r2SCAN predicts that TbPdZn intermetallic in P6̄2m has a K0 of 97 GPa.
r2SCAN+rVV10 gives LaGa₂(101̄1)/YGe₃(001) a W_sep of 1.68 J m-2, a closest atomic contact across the interface of 2.52 Å and a ΔΦ (film relative to the substrate) of -0.43 eV.
r2SCAN+rVV10 predicts that K₃LiCe₂S₆ (potassium lithium cerium sulfide) in C2/m has a formation energy of -1.82 eV atom⁻¹.
r2SCAN predicts that SrHfCu10 in Pmmm has a formation energy of -0.03 eV atom⁻¹.
r2SCAN predicts that Cu₂HgO₄ (copper mercury oxide) in I4₁/a has a direction-averaged coefficient of linear thermal expansion (CLTE) at 300 K of 9.3 ppm/°C, an average linear thermal expansion coefficient between 300 and 1000 K of 10.5 ppm/°C, an αL (full QHA, 300 K) of 9.7 ppm/°C, a mean Gruneisen coefficient γ(300 K) of 1.28, a (∂P/∂T)_V at 300 K of 3.7 MPa/K and a ΔVZP/V_static of 0.68 % of volume.
r2SCAN+rVV10 gives Sn₅Te₆ (tin telluride) in C2/m an Im ε_inter at ħω = 3 eV of 20 and an Im ε_inter at ħω = 5 eV of 3.7.
r2SCAN+rVV10 gives CaAgBi intermetallic in Pnma a 4d orbital population per Ag atom (occupied states) of 9.9, a centroid of the occupied Ag 4d PDOS (EF = 0) of -5.37 eV, a 6s orbital population per Bi atom (occupied states) of 1.8, a centroid of the occupied Bi 6s PDOS (EF = 0) of -11.55 eV, a 6p orbital population per Bi atom (occupied states) of 4.6 and a centroid of the occupied Bi 6p PDOS (EF = 0) of -2.81 eV.
r2SCAN+rVV10 shifted to the HSE06 gap gives Cs₂ZnGeS₄ in Fddd a refractive index na at 589 nm of 2.12, a nb(589 nm) of 2.00 and an index of refraction along c at a wavelength of 589 nm of 2.02.
r2SCAN gives BaB2Se6 in Cmce a magnitude of CQ(B) of 0.140 MHz and a highest zero-field quadrupole resonance frequency of the B nuclei of 0.080 MHz.
HSE06 predicts that magnesium telluride (MgTe) in F4̄3m has a theoretical energy band gap of 3.25 eV. Experimentally, MgTe (F-43m) has a band gap of 3.5 eV (quoted in the Experimental column of Table 1).
r2SCAN gives Pt₃Ag₇ intermetallic in C2/m an intraband plasma frequency of 5.69 eV, a Fermi velocity vF (rms) of 8.07 ×10⁵ m/s, a ρ0 × λ of 13.2 ×10⁻¹⁶ Ω m², an ωp,min of 5.40 eV, a max. plasma freq. of 6.00 eV and an electrical resistivity times electron mean free path (ρ·λ) for transport along the best axis of 11.8 ×10⁻¹⁶ Ω m².
HSE06 predicts that Pd5Pt in P-62m (on the lattice of Pd5Ni) has a theoretical energy band gap of 0.00 eV.
r2SCAN predicts that BaCu₂InS₄ (barium copper indium sulfide) in I4̄2m has a magnetic moment per atom of 0.07 Bohr magnetons per atom.
r2SCAN+rVV10 with HSE06 band edges predicts that Pnma SrY2O4(001) on Fm-3m Rb2TeCl6(100) has a valence band discontinuity ΔEv (positive if higher in the film) of 0.71 eV and a conduction band discontinuity ΔEc (positive if higher in the film) of 2.93 eV.
r2SCAN+rVV10, harmonic gives tantalum diantimonide (TaSb₂) in C2/m (element: Sb) an RMS displacement of Sb along one axis at 298 K (r2SCAN+rVV10) of 0.065 Å.
r2SCAN+rVV10 predicts that Y₂BiO₂(103)/LaCuO₂(011̄2) has a closest atomic contact across the interface of 2.19 Å and an interface dipole potential of 0.43 eV.